[r2SCAN+rVV10] C3H9Cl4SSb in C2/c, no. 15: quadrupole coupling size (S) = 31.3 MHz, highest NQR line (S) = 15.6 MHz
[r2SCAN] ordered Mg0.5Zn0.5 in Cmcm, no. 63: quadrupole coupling size (Zn) = 14.3 MHz, highest NQR line (Zn) = 4.13 MHz
[r2SCAN] InNi2U2 in P4/mbm, no. 127: quadrupole coupling size (In) = 102 MHz, highest NQR line (In) = 17.0 MHz
[r2SCAN] Cr2ScTl3Se6 in C2/m, no. 12: quadrupole coupling size (Cr) = 1.22 MHz, highest NQR line (Cr) = 0.612 MHz
[r2SCAN] ordered CaMg1.5Zn0.5 in R-3m, no. 166: quadrupole coupling size (Mg) = 1.22 MHz, highest NQR line (Mg) = 0.355 MHz, field gradient Vzz (Zn) = 0.24 ×10²¹ V/m², field gradient's asymmetry (Zn) = 0.00, quadrupole coupling size (Zn) = 0.705 MHz, highest NQR line (Zn) = 0.211 MHz
[r2SCAN] Co2MgB2 in Fddd, no. 70: quadrupole coupling size (Co) = 42.3 MHz, highest NQR line (Co) = 8.98 MHz, field gradient Vzz (B) = 1.56 ×10²¹ V/m², field gradient's asymmetry (B) = 0.81, quadrupole coupling size (B) = 1.53 MHz, highest NQR line (B) = 0.843 MHz
[r2SCAN+rVV10] Cs2Pd2UTe4 in C2/m: quadrupole coupling size (Pd) = 99.6 MHz, highest NQR line (Pd) = 26.9 MHz
[r2SCAN+rVV10] Bi2Mn2Ca in P-3m1, no. 164: quadrupole coupling size (Mn) = 9.64 MHz, highest NQR line (Mn) = 2.89 MHz, field gradient Vzz (Bi) = -0.159 ×10²¹ V/m², field gradient's asymmetry (Bi) = 0.00, quadrupole coupling size (Bi) = 1.63 MHz, highest NQR line (Bi) = 0.271 MHz
[r2SCAN] Ta2ZrN4 in Cmcm, no. 63: quadrupole coupling size (Ta) = 146 MHz, highest NQR line (Ta) = 31.2 MHz
[r2SCAN] Cu2Sr in I41/amd, no. 141: quadrupole coupling size (Cu) = 23.1 MHz, highest NQR line (Cu) = 11.6 MHz
[r2SCAN] VBiO4 in C2, no. 5: quadrupole coupling size (V) = 1.81 MHz, highest NQR line (V) = 0.389 MHz [experiment: VBiO4 (C2/c): quadrupole coupling 4.97 MHz (for V, for ⁵¹V, by solid-state nuclear magnetic resonance, on a polycrystal)]
[r2SCAN+rVV10] Ca2SrBa3Te6 in C2/m, no. 12: quadrupole coupling size (Ca) = 0.296 MHz, highest NQR line (Ca) = 0.063 MHz
[r2SCAN] GaIr5Zr2 in Pbam, no. 55: quadrupole coupling size (Ga) = 17.5 MHz, highest NQR line (Ga) = 9.08 MHz
[r2SCAN] LaGa4Al2 in Immm: quadrupole coupling size (Al) = 11.0 MHz, highest NQR line (Al) = 3.24 MHz
[r2SCAN] BiLaO4 in P21/c, no. 14: quadrupole coupling size (Bi) = 117 MHz, highest NQR line (Bi) = 19.3 MHz
[r2SCAN] Cr2BaK2O8 in R-3m, no. 166: quadrupole coupling size (Ba) = 113 MHz, highest NQR line (Ba) = 56.6 MHz, field gradient Vzz (Cr) = 0.37 ×10²¹ V/m², field gradient's asymmetry (Cr) = 0.00, quadrupole coupling size (Cr) = 1.36 MHz, highest NQR line (Cr) = 0.678 MHz